DFT results

With HSE06 hybrid DFT, we obtain for cubic ZnMnCr$_4$S$_8$ (F$\bar{4}$3m) a theoretical smallest valence-to-conduction band separation at the same k-point of 1.85 eV.

With HSE06 hybrid DFT, we obtain for trigonal MgSn$_3$Se$_4$S$_2$Cl$_2$ (P$\bar{3}$m1) a theoretical smallest valence-to-conduction band separation at the same k-point of 1.77 eV.

Calculations on Sr2SnS4 (P21/m) with r2SCAN+rVV10 yield a theoretical smallest valence-to-conduction band separation at the same k-point of 2.56 eV and a theoretical energy gap including spin-orbit interaction of 2.55 eV.

Experimentally, BeSe (F-43m) has a band gap of 4.0 eV. Experimentally, BeSe (zincblende, F-43m) has a smallest direct gap of 5.5 eV (direct gap at zone centre). Calculations on trigonal BeSe (beryllium selenide) (P$\bar{3}$m1) with HSE06 hybrid DFT yield a theoretical smallest valence-to-conduction band separation at the same k-point of 5.14 eV, a theoretical energy gap including spin-orbit interaction of 3.64 eV and a theoretical lowest direct bandgap including spin-orbit interaction of 4.98 eV.

With r2SCAN+rVV10, we obtain for triclinic C$_{10}$H$_{26}$Cl$_2$N$_6$NiO$_8$ (P$\bar{1}$) a theoretical smallest valence-to-conduction band separation at the same k-point of 3.25 eV.

With HSE06 hybrid DFT, we obtain for rhombohedral In$_2$AlMoO$_6$ (R3) a theoretical smallest valence-to-conduction band separation at the same k-point of 1.81 eV.

With HSE06 hybrid DFT, we obtain for rhombohedral TbBiO$_3$ (R3c) (remark: 4f levels left out) a theoretical smallest valence-to-conduction band separation at the same k-point of 4.71 eV and a theoretical energy gap including spin-orbit interaction of 4.16 eV.

With LAK, we obtain for cubic ErPdSb (F$\bar{4}$3m) (remark: 4f levels left out) a theoretical smallest valence-to-conduction band separation at the same k-point of 0.99 eV.

Calculations on monoclinic Cs$_2$MgBr$_4$ (P2$_1$/m) with HSE06 hybrid DFT yield a theoretical smallest valence-to-conduction band separation at the same k-point of 5.39 eV and a theoretical energy gap including spin-orbit interaction of 5.31 eV.

With HSE06 hybrid DFT, we obtain for tetragonal K$_5$CuO$_2$Se (P4/mmm) a theoretical smallest valence-to-conduction band separation at the same k-point of 2.68 eV and a theoretical energy gap including spin-orbit interaction of 2.60 eV.

With GW (G₀W₀@r2SCAN), we obtain for cubic potassium hexachlororhenate(IV) a theoretical smallest valence-to-conduction band separation at the same k-point of 3.70 eV, a quasiparticle weight at the valence band maximum of 0.77 and a quasiparticle residue at the bottom of the conduction band of 0.78.

Calculations on monoclinic LiSm$_2$OsO$_6$ (P2$_1$/c) with HSE06 hybrid DFT (remark: 4f levels left out) yield a theoretical smallest valence-to-conduction band separation at the same k-point of 2.42 eV.

Calculations on wolframite-type indium vanadate with GW (G₀W₀@r2SCAN) yield a theoretical smallest valence-to-conduction band separation at the same k-point of 2.96 eV, a quasiparticle weight at the valence band maximum of 0.72, a quasiparticle residue at the bottom of the conduction band of 0.71, a theoretical energy gap including spin-orbit interaction of 2.96 eV and a theoretical lowest direct bandgap including spin-orbit interaction of 2.96 eV.

As measured, BP (F-43m) has a smallest direct gap of 4.25 eV (film, photo- and electroreflectance). Calculations on wurtzite BP (P63mc) with r2SCAN meta-GGA yield a theoretical smallest valence-to-conduction band separation at the same k-point of 2.90 eV.

With HSE06 hybrid DFT, we obtain for monoclinic CrCl$_3$·6H$_2$O (C2/c) a theoretical smallest valence-to-conduction band separation at the same k-point of 4.57 eV.

Calculations on rhombohedral Fr$_3$Cu$_3$As$_2$ (R$\bar{3}$m) with HSE06 hybrid DFT yield a theoretical smallest valence-to-conduction band separation at the same k-point of 1.91 eV, a theoretical energy gap including spin-orbit interaction of 1.90 eV and a theoretical lowest direct bandgap including spin-orbit interaction of 1.90 eV.